First-principles data

* theta-TaN: MS-B86bl volume 11 Å³/atom; vs experiment: volume 10.78 Å³/atom (diffraction)
* Mo4Eu2O15 (P-1): HSE calculated least direct gap 2.87 eV
* W3ZrTl2O12 (C2): r²SCAN density 7.15 g/cm³
* K2NaAlO3 (Cmme), at 600 K: r²SCAN lattice thermal conductivity 2.0 W/(m K), isotopically pure lattice thermal conductivity 2.0 W/(m K), lattice thermal conductivity in 100 nm grains 1.9 W/(m K), lattice thermal diffusivity 0.79 mm²/s, isochoric heat capacity 2.57 MJ/(m³ K), heat capacity weighted anharmonic linewidth percent of frequency 6.9
* TlPO3 (P21/c), p-type carriers: r2SCAN + spin-orbit coupling Seebeck coefficient at 900 K (doping 1e+18 per cm³) 838 μV/K, Seebeck coefficient at 900 K (doping 1e+19 per cm³) 639 μV/K, Seebeck coefficient at 900 K (doping 1e+20 per cm³) 441 μV/K, Seebeck coefficient at 900 K (doping 1e+21 per cm³) 243 μV/K
* YBO2Se (Cmc21), (110) face, terminated by Se over Y, from the bulk band edges: r²SCAN surface ionization energy 5.5 eV
* SrCa3Te4 (Cmmm), Sr vacancy: r2SCAN+rVV10 with HSE06 band edges transition level above valence band (-1/-2) 0.57 eV, transition level below conduction band (-1/-2) 1.74 eV
* PdTh (Pnma): r²SCAN mean Bader basin volume (Th) 24.4 Å³, mean Bader basin volume (Pd) 24.5 Å³
* Al5W (R32): GGA-PBEsol formation energy -0.1 eV/atom
* AgRu2Zr3 (P4/mmm): r²SCAN plasma frequency 3.96 eV, rms Fermi velocity 4.46 ×10⁵ m/s, resistivity times mean free path 15.4 ×10⁻¹⁶ Ω m², lowest plasma frequency 2.70 eV, highest plasma frequency 4.46 eV, resistivity times mean free path along best axis 12.1 ×10⁻¹⁶ Ω m²
* MgSbF5 (P21/c): r²SCAN rms displacement at 298 K (F, a) 0.130 Å, rms displacement at 298 K (F, b) 0.131 Å, rms displacement at 298 K (F, c) 0.123 Å
* K2EuSiSe5 (P21/c): r2SCAN+rVV10 distance to the next valence band of its spin 0.00 eV, distance to the valence top of the other spin 1.97 eV
* β-Li3PO4, C_{O} defect, on the 4b lattice site at 0.21, 0.69, 0.4: HSE transition level above valence band (+4/+3) 0.92 eV, transition level below conduction band (+4/+3) 7.09 eV, transition level above valence band (+1/0) 2.39 eV, transition level below conduction band (+1/0) 5.62 eV, transition level above valence band (0/-1) 4.88 eV, transition level below conduction band (0/-1) 3.13 eV
* Sc3RuGaAl2Ge2 (Amm2): r²SCAN interband ε2 (0.5 eV) 16, interband ε2 (0.75 eV) 20, interband ε2 (1 eV) 25, interband ε2 (1.25 eV) 20, interband ε2 (1.5 eV) 18, interband ε2 (2 eV) 20
* Tl3Pr5 (I4/mcm), (101) face, terminated by Pr over Tl: r²SCAN surface energy 0.8 J/m2
* AlPt5Ti4 (P4/mmm): r²SCAN electrons per atom (filled shells, Ti 3d) 2.8, band centre from the Fermi level (filled shells, Ti 3d) -2.49 eV, electrons per atom (filled shells, Pt 5d) 8.9, band centre from the Fermi level (filled shells, Pt 5d) -4.24 eV, electrons per atom (filled shells, Al 3p) 2.3, band centre from the Fermi level (filled shells, Al 3p) -4.48 eV
* ZnTi2N (P63/mmc), (10-10) face, terminated by half a plane of N over Ti2Zn: r²SCAN tensile surface stress averaged over directions -0.8 N/m
* Fr3Rb2AtO6 (C2/m): r²SCAN energy above hull 3 meV/atom, density 6.86 g/cm³, formation energy with spin-orbit coupling -1.099 eV/atom
* C14 Os2Y (P63/mmc), 189Os Mössbauer spectroscopy: r²SCAN mean isomer shift against a source of ¹⁸⁹Ir -1.38 mm/s
* GeAs2 (Pbam), conduction electrons: r2SCAN + spin-orbit coupling (remark: The undoped crystal's own electrons and holes change the coefficient by 10 μV/K or more up to 10¹⁸ per cm³ at 900 K, and the second set's often at heavier doping and lower temperature too. Those values hang on the gap, and on giving electrons and holes the same relaxation time. r2SCAN usually makes a gap too narrow. HSE06 gives these bands a gap of 1.24 eV) highest power factor over relaxation time (300 K) 15 ×10¹⁰ W/(m K² s), highest power factor over relaxation time (600 K) 42 ×10¹⁰ W/(m K² s), highest power factor over relaxation time (900 K) 70 ×10¹⁰ W/(m K² s)
* K3NaMg2Sn2 (Pm): r²SCAN r2SCAN gap without the coupling 0.26 eV
* AuTe2I (Pmma): r2SCAN + spin-orbit coupling (remark: The undoped crystal's own electrons and holes change the coefficient by 10 μV/K or more up to 10²⁰ per cm³ at 300 K, up to 10²⁰ at 600 K and up to 10²⁰ at 900 K, and the second set's often at heavier doping and lower temperature too. Those values hang on the overlap, and on giving electrons and holes the same relaxation time. r2SCAN can close a real gap. HSE06 gives these bands no gap) undoped Seebeck coefficient (c, 300 K) -52 μV/K, undoped Seebeck coefficient (c, 600 K) -75 μV/K, undoped Seebeck coefficient (c, 900 K) -83 μV/K
* PtTl2I4 (P4/mmm): r2SCAN+rVV10 volume 39 Å³/atom
* AlY3O6 (Cmc21): r²SCAN density 4.96 g/cm³, energy above competing phases 15 meV/atom, cohesive energy 7.04 eV/atom